Calculated properties

intermetallic ZrCu<sub>4</sub> in I4/m, No. 87 was studied in r2SCAN, where its mean Bader basin volume (Zr) equals 13.3 Å³ and its mean Bader basin volume (Cu) equals 13.7 Å³.
Y2ZnGa2 in P4/mbm was studied in r2SCAN, where its interband ε2 (3 eV) equals 11 and its interband ε2 (5 eV) equals 8.5.
LaPd5 in P6/mmm was studied in r2SCAN, where its phonon-limited resistivity at 300 K equals 48.0 μΩ cm.
Within r2SCAN, Zr3Ni2RhZn3 in P-62m is found to have a unscreened plasma energy of free electrons of 3.40 eV, a least unscreened plasma energy over polarisations of 3.22 eV, a lowest plasmon of 14.69 eV, a sunlight absorbed by an opaque piece of 43 %, a daylight through a 10 nm film of 18 % and a width of hyperbolic range of 0.00 eV.
Within r2SCAN, CsCO<sub>2</sub>N<sub>4</sub> in P-1, No. 2 is found to have a volume of 15.3 Å³/atom. Experimentally, it has a volume of 15.01 Å³/atom (153 K, diffraction).
trigonal SrVTeO6 in #163 was studied in r2SCAN, where its field gradient Vzz (Sr) equals -2.68 ×10²¹ V/m², its field gradient's asymmetry (Sr) equals 0.09, its quadrupole coupling size (Sr) equals 19.8 MHz, its highest NQR line (Sr) equals 3.29 MHz, its field gradient Vzz (V) equals -9.87 ×10²¹ V/m² and its field gradient's asymmetry (V) equals 0.19.
Within r2SCAN, Ba2Mg4InGe3 in P-4m2 is found to have a states at the Fermi level of 0.29 per eV per atom.
Within r2SCAN, Li<sub>4</sub>Be<sub>3</sub>(PO<sub>4</sub>)<sub>3</sub>Cl in P-43n, No. 218 (temperature: 600 K) is found to have a cubic forces at classical thermal displacements percent of harmonic of 20, a four phonon percent of heat carrying phonons scattering of 11 and a tunnelling percent of conductivity of 13.